First-principles data

When In1 La1 Pd1 Pt1 (No. 164) is calculated with r2SCAN meta-GGA, the incompressibility is 95 GPa.

We ran r2SCAN meta-GGA on FeNiAs6 (C2/m) and found that its average atomic basin volume of iron from Bader analysis is 11.1 Å3, its average atomic basin volume of nickel from Bader analysis is 11.9 Å3 and its average atomic basin volume of arsenic from Bader analysis is 19.4 Å3.

We ran r2SCAN meta-GGA on zirconium dodecaboride (No. 225) and found that its average linear coefficient of thermal expansion (CTE) at 1000 K is 8.9 10⁻⁶/K and its average linear coefficient of thermal expansion (CTE) at 1300 K is 9.2 10⁻⁶/K.

When Co1 Ga1 Sb3 Sn2 (No. 2) is calculated with r2SCAN+rVV10, the largest atomic magnetic moment is 0.35 μB, the spontaneous magnetization is 0.00 T and the Fermi-level spin polarization magnitude is 32 %.

We ran r2SCAN+U on AcMnAsO6 (P312) and found that its volume per atom is 13 A^3/atom.

When Ca2 Cr1 O4 (No. 33) is calculated with HSE06 hybrid DFT, the calculated band gap is 3.5 eV.

We ran r2SCAN meta-GGA on Cd1 F6 Hg1 Na2 (No. 14) and found that its distance to the convex hull is 31 meV per atom, its atomisation energy per atom is 3.28 eV atom⁻¹, its density is 5.48 g/cm^3 and its SOC-corrected formation energy is -2.375 eV atom⁻¹.

When holes in ScOF (P21/c) is calculated with r2SCAN+SOC, the thermopower S with 1e+18 carriers/cm³ at 600 K is 833 μV K⁻¹, the thermopower S with 1e+19 carriers/cm³ at 600 K is 634 μV K⁻¹, the thermopower S with 1e+20 carriers/cm³ at 600 K is 436 μV K⁻¹ and the thermopower S with 1e+21 carriers/cm³ at 600 K is 239 μV K⁻¹.

When Al2 Ca3 Ge2 (No. 12) is calculated with r2SCAN meta-GGA, the interband contribution to ε2 at 3 eV is 13 and the interband contribution to ε2 at 5 eV is 6.2.

We ran r2SCAN+rVV10 on Pt (001) bonded to ZrO2 (100) (polar orthorhombic hafnia type) (remark: this method failed a lab check: a work of adhesion's change between two substrates) and found that its work of separation (WoS) is 1.43 J m-2, its adhesion energy Wad (capped at twice the metal's surface energy) is 1.43 J m-2 and its contact angle is 115 deg.

We ran r2SCAN meta-GGA on Al1 Cu1 Lu1 (No. 189) and found that its Al NQCC (absolute value) is 1.89 MHz and its frequency of the uppermost Al NQR line is 0.567 MHz.

We ran r2SCAN+rVV10 with HSE06 band edges on R-3m KLuS2(10-14) on P63/mmc MoTe2(0001) and found that its Ev(KLuS2) - Ev(MoTe2) is -0.303 eV and its Ec(KLuS2) - Ec(MoTe2) is 1.77 eV.

When Cs1 N4 Rb1 V2 (No. 216) is calculated with HSE06 hybrid DFT, the volume per atom is 17 A^3/atom.

We ran B3LYP+SOC on cadmium oxide (No. 160) (+1% uniaxial strain along [0001]) and found that its volume per atom is 17 A^3/atom. In experiments on unstrained CdO (Fm-3m), the volume is 12.94 Å³/atom (diffraction).

We ran r2SCAN meta-GGA on the (10-11) surface of Sr3WN3 (P63/m) and found that its E_vac − EF is 2.6 eV.

We ran r2SCAN meta-GGA on Ge3 Ni4 Sn1 (No. 11) and found that its formation energy is -0.2 eV atom⁻¹.